AsLa4S2Sn [P2/m, monoclinic] | r²SCAN+rVV10 | reflectivity at 450 nm: 32 % | reflectivity at 550 nm: 29 % | reflectivity at 633 nm: 31 % | reflectivity at 650 nm: 31 %
Ge2La4Pd [I-42d, tetragonal] | r2SCAN meta-GGA | Drude plasma frequency: 1.26 eV | RMS Fermi velocity: 1.44 ×10⁵ m/s | bulk resistivity × electron mean free path: 48.5 ×10⁻¹⁶ Ω m² | minimum plasma frequency: 1.14 eV | ω_p,max: 1.32 eV | ρ × λ (best axis): 44.1 ×10⁻¹⁶ Ω m²
AsGa3In2P4 [Imm2, orthorhombic] | DFT (PBEsol) | atomic volume: 23 Å^3/atom
PdPt2Ta [Pmmn, orthorhombic] | r2SCAN meta-GGA | longest Ta–neighbour distance in the first coordination sphere: 2.839 Å
O7Pr3Ta [Cmcm, orthorhombic] | r2SCAN meta-GGA | per-atom electron population of the occupied Pr(5d) states: 1.2 | occupied Pr 5d band center relative to the valence band maximum: -2.28 eV | per-atom electron population of the occupied Ta(5d) states: 2.3 | occupied Ta 5d band center relative to the valence band maximum: -3.66 eV | per-atom electron population of the occupied O(2p) states: 4.9 | occupied O 2p band center relative to the valence band maximum: -1.88 eV
Ta3B8 [Fmmm] | r2SCAN meta-GGA | α²F-weighted log-average phonon energy from r2SCAN: 37.2 meV | λ⟨ω²⟩ (r2SCAN): 935 meV²
mercury titanate [R-3c, rhombohedral] | r2SCAN meta-GGA | electron effective mass: 0.47 m₀
AgSc4 [C2/m, monoclinic] | r2SCAN meta-GGA | slope of ln(magnetic moment) vs. ln(volume): -0.59 | bulk modulus of elasticity: 61.3 GPa
magnesium boron nitride [P63/m, hexagonal] | r2SCAN meta-GGA | electron Fröhlich coupling constant: 0.974 | conduction-band polaron binding energy: 78 meV | e⁻ polaron eff. mass: 0.40 m₀ | valence-band Fröhlich constant: 2.39 | hole polaron binding energy: 197 meV | effective mass of the hole polaron: 3.3 m₀
Na2MgMn2O6 [C2/m] | r²SCAN+U | magnitude of e²qQ/h at the Mg site: 5.37 MHz | frequency of the uppermost Mg NQR line: 1.51 MHz | EFG tensor eigenvalue V_zz for Mn: 1.34 ×10²¹ V/m² | quadrupole asymmetry parameter for manganese: 0.51 | magnitude of e²qQ/h at the Mn site: 10.7 MHz | frequency of the uppermost Mn NQR line: 3.07 MHz
Ir4Ti5Zn [P4/mmm, tetragonal] | r2SCAN meta-GGA | interband imaginary permittivity ε″ at 0.5 eV: 76 | interband imaginary permittivity ε″ at 0.75 eV: 47 | interband imaginary permittivity ε″ at 1 eV: 28 | interband imaginary permittivity ε″ at 1.25 eV: 22 | interband imaginary permittivity ε″ at 1.5 eV: 17 | interband imaginary permittivity ε″ at 2 eV: 16
tetragonal CuGaS2(103) covered by orthorhombic SiS2(100) | r²SCAN+rVV10 with HSE06 band edges | VBM of SiS2 relative to CuGaS2: -1.57 eV | CBM of SiS2 relative to CuGaS2: 0.121 eV
amorphous HfO2–crystalline Hf3WN4 interface, with 2 interfacial O atoms per nm² | r²SCAN with HSE06 band edges (remark: a learned potential made the glass; doubtful) | hole injection barrier: 4.083 eV
CrSe3Ti [P21/m, monoclinic] | r2SCAN meta-GGA | atomic volume: 21 Å^3/atom
InNi3S2Sn [R-3m, rhombohedral] | r2SCAN meta-GGA | m(Ni): 0.07 Bohr magnetons
Ag2CdSSnTe3 [Cm, monoclinic] | r²SCAN + spin-orbit coupling (remark: The undoped crystal's own electrons and holes change the coefficient by 10 μV/K or more up to 10¹⁸ per cm³ at 300 K, up to 10¹⁹ at 600 K and up to 10²⁰ at 900 K, and the second set's often at heavier doping and lower temperature too. Those values, of which some even have their sign reversed, hang on the gap, and on giving electrons and holes the same relaxation time. r2SCAN usually makes a gap too narrow. HSE06 gives these bands a gap of 0.57 eV) | intrinsic Seebeck coefficient at 300 K with DOS scattering: -324 uV/K | intrinsic Seebeck coefficient at 600 K with DOS scattering: -167 uV/K | intrinsic Seebeck coefficient at 900 K with DOS scattering: -111 uV/K
copper(II) tantalate [P-1, triclinic] | HISS (remark: not the ground state) | computed energy separation between the highest filled and lowest empty states: 4.512 eV | maximum spin magnetic moment on a single atom: 0.808 Bohr magnetons
LaSbO3 [R3m] | HSE06 hybrid DFT | computed VBM–CBM gap: 4.8 eV
(0001)-oriented GeInSe surface [R-3m, rhombohedral] | r²SCAN+rVV10 | E_surf: 0.1 J m⁻²
As2InKMg [C2/m, monoclinic] | r²SCAN+rVV10 shifted to the HSE06 gap | long-wavelength limit of the optical refractive index n_∞: 2.79 | high-frequency dielectric constant: 7.80 | refractive index n (λ = 589 nm): 3.16 | double refraction at long wavelengths: 0.287 | optical birefringence at 589 nm: 0.409 | photon energy hν at the 1 per micron onset of direct absorption: 1.36 eV
Li3YAs2, (10-10) film, about 11 Å thick (on the ordered crystal's own axes), with Na for the outermost Li | HSEsol | E_vac − E_CBM: 2.7 eV
Ba3Cu2O5S2Sc2 [I4/mmm, tetragonal], -2.25% uniaxial strain along [001] | r²SCAN+D3(BJ)-ATM | computed minimum direct band gap: 1.964 eV [measured: unstrained Ba3Cu2O5S2Sc2 (I4/mmm): band gap = 3.27 eV (powder, diffuse reflectance)]
AcCe2O8U [Pmmm, orthorhombic] | r²SCAN+U shifted to the HSE06 gap | long-wavelength limit of the optical refractive index n_∞: 2.30 | high-frequency dielectric constant: 5.31 | refractive index n (λ = 589 nm): 2.49 | double refraction at long wavelengths: 0.174 | optical birefringence at 589 nm: 0.190 | photon energy hν at the 1 per micron onset of direct absorption: 2.25 eV
B3FeNi2 [Cmcm, orthorhombic] | r2SCAN meta-GGA | modulus of rigidity (G): 144 GPa | Young's modulus E: 365 GPa